Simulation summary

Mg2GeO4 (Imma) was studied in r2SCAN meta-GGA, where its atomic volume equals 10.2 Å^3/atom. Experimentally, Mg2GeO4 (Fd-3m) has a volume of 10.01 Å³/atom (diffraction).
Within DD-RSH-CAM, Br replacing Se (BrSe) in CsTeSe3 (P21/c) (4e site (0.35, 0.01, 0.71)) (remark: further charges may be stable) is found to have an E(+1/-1) - E_VBM of 0.56 eV and an E_CBM - E(+1/-1) of 0.93 eV.
Within r2SCAN meta-GGA, Ba2HgO3 (R-3m) is found to have an E_hull of 8 meV atom⁻¹, a cohesive energy of the solid of 4.27 eV atom⁻¹, a crystal density of 6.38 g/cc and an E_form (SOC) of -2.106 eV atom⁻¹.
Li3UN3 (I4mm) was studied in HSE06 hybrid DFT, where its net magnetic moment μ equals 0.00 μ_B/atom.
Ni2Si in contact with AlGaAs2(110) was studied in r2SCAN meta-GGA, where its interface energy per unit area equals 1.52 J/m².
Within r²SCAN+SOC, Ti5VMn6 (Immm) is found to have a magnetocrystalline anisotropy energy per unit volume of 0.028 MJ/m³, a magnetic anisotropy ΔE of 0.0041 meV per magnetic atom, a magnetic anisotropy field HK of 0.21 T, a κ (magnetic hardness) of 0.55, an upper limit of the energy product of 23 kJ/m³ and a spin magnetization μ₀M of 0.34 T.
Within PET-OMAD-S (machine-learned potential), MgIr2Ga (P4/mmm) (+1.5% (100) biaxial strain) is found to have a frequency of the lowest Γ-point optical mode (negative values denote imaginary frequencies) of 80.76 cm⁻¹.
Mobile electrons in Ta2NiS5 (Cmcm) was studied in HSE06+SOC, where its absolute Seebeck coefficient S(T = 900 K) at doping level N = 1e+19 cm⁻³ equals -84 uV/K, its absolute Seebeck coefficient S(T = 900 K) at doping level N = 1e+20 cm⁻³ equals -291 uV/K and its absolute Seebeck coefficient S(T = 900 K) at doping level N = 1e+21 cm⁻³ equals -120 uV/K.